Computed values

- orthorhombic CaNiZn2 (Cmcm, #63): r2SCAN magnetic moment 0.0 μB per atom
- tetragonal TaMo2 (I4/mmm, #139), with the lattice vectors of TaNi2: WC density of states within about 0.2 eV of the Fermi level 0.606 states/eV per atom, mean Fermi velocity 7.428 10⁵ m/s
- PrRu2In2B (P4/mmm): PBE volume 19 Å³ per atom
- TiMnRu4Sb2 (P4/mmm): r2SCAN+rVV10 calculated band gap 0.0 eV
- alpha-Bi2O3 (P21/c): r2SCAN+rVV10 formation energy -1.3 eV per atom; vs experiment: formation enthalpy = -570.7 kJ/mol (298 K)
- orthorhombic K4Li2BiSb (Pmma, #51): HSE06+D3 formation energy -0.5 eV per atom
- trigonal SrAl2Ga2 (P-3m1, #164): PET-MAD-S 1.6 (machine-learned potential) lowest optical phonon at the zone centre (negative if imaginary) 89.06 cm⁻¹
- tetragonal EuZnSbF (P4/nmm, #129): r2SCAN+rVV10 formation energy -1.9 eV per atom
- Pb2TeI2 (P-3m1): HSE06 calculated band gap 2.0 eV
- trigonal MgBeIn2Te5 (P3m1, #156): r2SCAN formation energy -0.5 eV per atom
- LiAlTe2 (P41212): r2SCAN+rVV10 density 3.90 g/cm³, energy above competing phases 47 meV/atom, cohesive energy 3.37 eV/atom
- monoclinic PtI2 (C2/m, #12), temperature: 300, carriers: electrons, doping: 19: r2SCAN electrons' deformation potential 1.2 eV, electronic permittivity, as AMSET was given it 6.8
- c-BN(110) slab, slab thickness = 8.9 Å: RPBE (remark: doubtful: it includes the strain energy of another functional's geometry) surface energy 2.8 J/m²
- K2ZnO2 (I4/mmm): HSE06 calculated least direct gap 3.52 eV
- tetragonal ordered GaP0.5As0.5 (P-4m2, #115), +1% biaxial strain in (100), no Poisson relaxation: PBEsol (remark: doubtful) static dielectric constant 15
- KCrS2 (R-3m), start: r²SCAN: DFT (r2SCAN) band gap of the r2SCAN run from which G0W0 starts 1.84 eV
- rock-salt KH: r2SCAN magnetic moment 0.0 μB per atom
- B1 PbTe: rev-vdW-DF2 calculated band gap 0.9 eV; vs experiment: band gap = 0.31 eV (rock salt, 300 K)
- hexagonal BaCo2In6Ga3 (P6/mmm, #191): PBEsol volume 21 Å³ per atom
- tetragonal RuO2 (P42/mnm, #136): GFN1-xTB (tight binding) volume 11 Å³ per atom; vs experiment: volume = 10.45 Å³/atom (diffraction)
- hexagonal close-packed Ti: PET-OMat-S (machine-learned potential) elastic constant C44 48.59 GPa, Poisson's ratio (Hill average) 0.265, longitudinal speed of sound in a polycrystal 6.407 km/s, transverse speed of sound in a polycrystal 3.626 km/s, elastic Debye temperature 463.9 K; vs experiment: C44 = 47 GPa (hcp, single crystal), Poisson's ratio = 0.321 (293 K), longitudinal speed of sound = 6260 m/s (293 K), transverse speed of sound = 3125 m/s (298 K), Debye temperature = 420 K (low-temperature value)
- orthorhombic Rb2PbAs2 (Ibam, #72): HSE06 formation energy -0.3 eV per atom
- monoclinic LiAlSi3O8 (C2, #5): r2SCAN density 2.34 g/cm³, cohesive energy 6.19 eV/atom; vs experiment: LiAlSi3O8 (Li-felspar (tetragonal)): density = 2.405 g/cm³ (composition close to LiAlSi3O8, made from albite and LiCl)
- orthorhombic AlOCl (Pmmn, #59), two-dimensional crystal, thickness 1 layer: PBE+D3(BJ) cleavage energy 0.2 J/m²
- hexagonal Na2Sb (P-62m, #189): r2SCAN volume 27 Å³ per atom
- monoclinic KBi (P21/c, #14): r2SCAN+rVV10 shear modulus 5.9 GPa, Young's modulus 15.8 GPa
- trigonal Ti4MoSb (P3m1, #156): r2SCAN magnetic moment 0.0 μB per atom
- orthorhombic InGa2Se3 (Cmcm, #63): r2SCAN+rVV10 with independent particles and HSE06's gap, at long wavelengths long-wave birefringence by independent particles 0.008, long-wave refractive index by independent particles 2.70
- zinc-blende GaN: PBEsol Poisson's ratio (Hill average) 0.261, Vickers hardness (empirical estimate) 16.14 GPa, longitudinal speed of sound in a polycrystal 7.355 km/s, transverse speed of sound in a polycrystal 4.181 km/s, elastic Debye temperature 615.4 K; vs experiment: Knoop hardness = 1830 kgf/mm² (zincblende); GaN (P63mc): Poisson's ratio = 0.18 (single crystal, 298 K), longitudinal speed of sound = 7.8 km/s (from the single-crystal elastic constants), transverse speed of sound = 4.444 km/s (single crystal, average of measured single-crystal elastic constants), Debye temperature = 653 K (single crystal, from elastic constants, average of measured single-crystal elastic constants)
- trigonal Li2BaMnV2O8 (P-3, #147): r2SCAN+U density 4.15 g/cm³, energy above competing phases -12 meV/atom
- BiAsSe3 (R3m): r2SCAN, of the electrons alone, at long wavelengths birefringence 1.260, refractive index 4.597
- monoclinic HfZrSe2Te2 (Cm, #8), 1/1 superlattice: PBE+D3(BJ) formation energy -1.1 eV per atom